DFT results

| crystal | symmetry | system | experiment | functional | remark | result |
|---|---|---|---|---|---|---|
| a-Dy0.8Mg0.2O1.4/gallium nitride interface | - | - | - | r²SCAN | a learned potential made the glass | density of the insulating layer 7.581 g/cm^3; optical permittivity of the dielectric 3.740 |
| titanium cobalt germanide TiCo2Ge | Fm-3m, #225 | - | a = 5.807 Å | r²SCAN | - | unit-cell parameter a 5.804 angstrom; density 8.099 g/cm^3; mean nearest-neighbour distance 2.513 angstrom; shortest Ge–neighbor distance in the first coordination shell 2.513 angstrom; longest Ge–neighbour distance in the first coordination sphere 2.513 angstrom |
| intermetallic Ag2ScSn | P4/mmm, #123 | - | - | GGA-PBEsol | - | ρ0λ averaged over transport directions 11.94 10⁻¹⁶ Ω m²; basal-plane ρλ 13.29 10⁻¹⁶ Ω m²; ρλ product along [001] 9.929 10⁻¹⁶ Ω m²; Voigt-Reuss-Hill Poisson ratio ν_VRH 0.330; longitudinal wave velocity of the polycrystalline aggregate 4.154 km/s; S-wave velocity of the polycrystalline material 2.094 km/s |
| intermetallic SrTa2Ir2 | I4/mmm, #139 | (001) surface | - | r²SCAN | - | workfunction 2.48 eV |
| gallium aluminum telluride GaAlTe2 | P-6m2, #187 | n-type carriers | - | r2SCAN with spin–orbit coupling | The undoped crystal's own electrons and holes change the coefficient by 10 μV/K or more up to 10¹⁸ per cm³ at 900 K, and the second set's often at heavier doping and lower temperature too. Those values hang on the gap, and on giving electrons and holes the same relaxation time. r2SCAN usually makes a gap too narrow. HSE06 gives these bands a gap of 1.10 eV | thermoelectric power at 300 K and a carrier density of 1e+18 cm⁻³ -506 uV/K; thermoelectric power at 300 K and a carrier density of 1e+19 cm⁻³ -308 uV/K; thermoelectric power at 300 K and a carrier density of 1e+20 cm⁻³ -126 uV/K; thermoelectric power at 300 K and a carrier density of 1e+21 cm⁻³ -30 uV/K |
| Pt(111) on GeO2(101) (rutile structure) | - | - | - | r2SCAN+rVV10 with HSE06 band edges | - | barrier height ΦBn 1.02 eV |
| I-42d CuAlS2(110) on F-43m BeSe(110) | - | - | - | HSE | - | VBO (CuAlS2 relative to BeSe) 0.09 eV |
| strontium palladium silicide Sr3Pd7Si2 | R-3m, #166 | - | - | r²SCAN | - | mean Bader basin volume V_Bader of Sr 18.5 Å³; mean Bader basin volume V_Bader of Pd 21.8 Å³; mean Bader basin volume V_Bader of Si 11.7 Å³ |
| Sn4Ge4SeSTe6 | Pm | -2% biaxial strain in the (001) plane | - | GGA-PBEsol | - | average volume per atom 26.5 Å3/atom |
| strontium magnesium molybdenum nitride SrMg2MoN4 | Pmn21, #31 | at 600 K | - | r²SCAN | - | κph ∥ a 5.4 W/(m K); κph ∥ b 2.9 W/(m K); c-axis lattice thermal conductivity 3.8 W/(m K) |
| Pd3Te2(010) [Cmcm]/niobium iron antimonide (110) [F-43m] stack | - | - | - | r2SCAN+rVV10 | this method failed a lab check: work of separation | work of separation 2.37 J/m2 |
| C16H13NO4S | P-1 | - | - | HSE | - | computed bandgap energy 3.44 eV |
| magnesium cobalt oxide Mg6CoO8 | Fm-3m, #225 | - | - | r2SCAN+U and HSE06 | - | strongest infrared line wavenumber 452 cm⁻¹; infrared intensity IIR of the strongest IR-active phonon 3539 km/mol; total infrared intensity 8036 km/mol; maximum polar LO phonon wavenumber 700 cm⁻¹ |
| RbCaSbCl6 | P312, #149 | - | - | GGA-PBEsol | - | computed bandgap energy 3.52 eV |
| barium lutetium fluoride BaLu2F8 | C2/m, #12 | - | - | r²SCAN | - | barium 5p occupation number per atom 5.9; occupied Ba 5p band centre relative to the VBM -8.96 eV; lutetium 5d occupation number per atom 0.9; occupied Lu 5d band centre relative to the VBM -2.95 eV; lutetium 4f occupation number per atom 14; occupied Lu 4f band centre relative to the VBM -0.50 eV |
| TiRu3B2 | Pmm2 | - | - | r²SCAN | - | total magnetic moment per atom 0.00 μB/atom |
| TiPo | P63/mmc, #194 | - | - | r²SCAN | - | average partial charge on titanium by Bader partitioning 1.17 e; average partial charge on polonium by Bader partitioning -1.17 e |
| rubidium potassium scandium fluoride Rb2KScF6 | P21/c, #14 | - | - | r²SCAN | - | average phonon frequency of the Rb atoms 72 cm⁻¹; average phonon frequency of the K atoms 160 cm⁻¹; average phonon frequency of the Sc atoms 315 cm⁻¹; average phonon frequency of the F atoms 232 cm⁻¹ |
| sodium calcium aluminum hydride NaCaAlH6 | F-43m, #216 | - | - | GGA-PBEsol | - | elastic constant C44 31.00 GPa; Voigt-Reuss-Hill Poisson ratio ν_VRH 0.207; longitudinal wave velocity of the polycrystalline aggregate 6.646 km/s; S-wave velocity of the polycrystalline material 4.041 km/s; Debye characteristic temperature from elastic data 620.8 K |
| CoPt(001) [P4/mmm]/magnesium germanium nitride (010) [Pna21] stack | - | - | - | r2SCAN+rVV10 | this method failed a lab check: work of separation | work of separation 2.47 J/m2 |
| InAsF6 | R-3, #148 | n-type carriers | - | HSE06 with spin–orbit coupling | - | peak relaxation-time-normalized power factor at 300 K 11 ×10¹⁰ W/(m K² s); peak relaxation-time-normalized power factor at 600 K 30 ×10¹⁰ W/(m K² s); peak relaxation-time-normalized power factor at 900 K 49 ×10¹⁰ W/(m K² s) |
| intermetallic NbMnIn | P63/mmc, #194 | - | - | r²SCAN | - | ΔHf -0.07 eV per atom |
| Al8P7As | F-43m, #216 | - | - | HSE | - | computed bandgap energy 2.12 eV |
| C14H16CuN8O10 | P-1, #2 | - | - | r2SCAN+rVV10 | - | C11 36.7 GPa; C12 13.5 GPa; C13 35.1 GPa; C22 35.1 GPa; C23 17.0 GPa; C33 106 GPa |